Simulation summary

formula & symmetry & system & functional & volume [Å³ per atom] & experiment \\
\hline
CuAl2-type AgIn$_2$ & - & at 0.5 GPa & vdW-DF-cx & 21.8 & AgIn2 (I4/mcm) at ambient pressure: volume = 22.17 Å³/atom (diffraction) \\
Ca2LaSe3 & Immm & - & r2SCAN+rVV10 & 26.5 & - \\